Eu
First ionisation energy: 547 kJ/mol

Tb
First ionisation energy: 566 kJ/mol

Cr
First ionisation energy: 653 kJ/mol

No
First ionisation energy: 639 kJ/mol

I
First ionisation energy: 1008 kJ/mol

Zn
First ionisation energy: 906 kJ/mol

Ne
First ionisation energy: 2081 kJ/mol

F
First ionisation energy: 1681 kJ/mol

Sr
First ionisation energy: 549 kJ/mol

Sm
First ionisation energy: 545 kJ/mol